DFT (PBEsol) predicts that GaBP2 (No. 156) (remark: doubtful: the gap is so narrow that the bands may be inverted) has a me* of 0.32 mₑ.
r2SCAN meta-GGA predicts that TiTaNbAl5 (No. 123) has an E_f of -0.39 eV per atom.
DFT (PBEsol) predicts that N_C in a sheet of C (12.5% N doping) (remark: doubtful) has a total magnetization of the cell of 0.165 Bohr magnetons and a largest local spin magnetic moment μ_spin of 0.013 Bohr magnetons.
r2SCAN+rVV10 predicts that CsGaI4 (I-42m) has a theoretical Eg (direct) of 2.83 eV.
r2SCAN+rVV10 predicts that Rb2ZrS3 (No. 63) has a theoretical derivative of the energy gap with respect to ln V of 1.78 eV, a pressure derivative of the band gap of -67.4 meV per GPa and a theoretical direct-gap volume deformation potential aV of 1.78 eV.
DFT (PBEsol) gives wurtzite GeC (P63mc) (-1% biaxial strain in the (0001) plane) a strain-induced change in total energy of 4.385 meV/atom and a direction-averaged in-plane stress σip (positive for tension) of -5.254 GPa.
r2SCAN meta-GGA predicts that MoTc (No. 221) has a theoretical density of 10.74 g/cc, an energy above the convex hull of competing phases of 71 meV/atom, a cohesive energy per atom of 5.88 eV per atom and a density of states at the Fermi energy of 1.12 per eV per atom.
r2SCAN meta-GGA gives InAlNSb (No. 160) (with the lattice vectors of InGaNSb) (remark: doubtful) an average Fermi velocity of 5.174 10⁵ m/s.
revTPSS predicts that LiZn3 (No. 194) (remark: doubtful) has a mean density of states in a window of roughly ±0.4 eV centred on EF of 0.237 states/eV per atom.
rev-vdW-DF2 predicts that PbNbS2 (No. 194) has a theoretical Eg of 0.00 eV.
When MgF2 (P42/mnm) is measured, the size of the birefringence is 0.012 (single crystal, green light, optically positive). When MgF2 (tetragonal, P42/mnm) is measured, the refractive index is 1.38 (anisotropic). r2SCAN, of the electrons alone, at long wavelengths gives MgF2 (Pbcn) a refraction index of 1.402 and an optical birefringence of 0.010.
r2SCAN meta-GGA predicts that Sc6FeTe2 (P-62m) has a theoretical density of 4.86 g/cc, an energy above the convex hull of competing phases of -5 meV/atom, a cohesive energy per atom of 4.36 eV per atom and a density of states at the Fermi energy of 0.84 per eV per atom.
r2SCAN+rVV10 gives chrisstanleyite (Ag2Pd3Se4) a G of 25 GPa and a modulus of elasticity in tension of 68 GPa.
r2SCAN meta-GGA predicts that La2CdAl3 (No. 166) has a theoretical density of 5.62 g/cc, an energy above the convex hull of competing phases of 24 meV/atom, a cohesive energy per atom of 3.77 eV per atom and a density of states at the Fermi energy of 0.52 per eV per atom.
Experimentally, Li (cubic, Im-3m) has a bulk modulus of 12.13 GPa (298 K). PET-OMAD-S (machine-learned potential) gives fcc Li a bulk modulus B of 13 GPa.
r2SCAN+rVV10 predicts that InBi (No. 221) has a total magnetic moment per atom of 0.00 μB/atom.
DFT (PBE) predicts that VMoN2 (Imm2) has a mean density of states in a window of roughly ±0.2 eV centred on EF of 0.494 states/eV per atom and an average Fermi velocity of 3.894 10⁵ m/s.
BEEF-vdW predicts that InGaTeO6 (P312) has an E_f of -1.37 eV per atom.
HSE06 hybrid DFT gives double perovskite Ca3WO6 a theoretical Eg (direct) of 4.90 eV.
Experiment gives Ga3P2Sb (alloy, F-43m) a band gap of 1.65 eV (film). r2SCAN meta-GGA predicts that Ga3P2Sb (No. 44) has a theoretical min. direct gap of 1.121 eV.
MACE-MPA-0 (machine-learned potential) predicts that AgCu3Pd2Sn2 (No. 160) has an E_f of -0.13 eV per atom.
r2SCAN+U predicts that Li2FeTeO6 (No. 1) has a theoretical density of 4.61 g/cc and an energy above the convex hull of competing phases of 58 meV/atom.
r2SCAN+U ΔSCF, scaled to measurement predicts that ordered Cs0.5K0.5SiH3 (No. 166) has an estimated lowest Eu²⁺ 4f→5d absorption energy of 2.64 eV.
r2SCANh gives Si_B (site 2 of 2) in Al2BAs3 (No. 156) (on 1 of 6 sublattice sites) a theoretical widest gap in the density of states around EF of 0.279 eV and a theoretical HOMO-LUMO gap of 0.000 eV.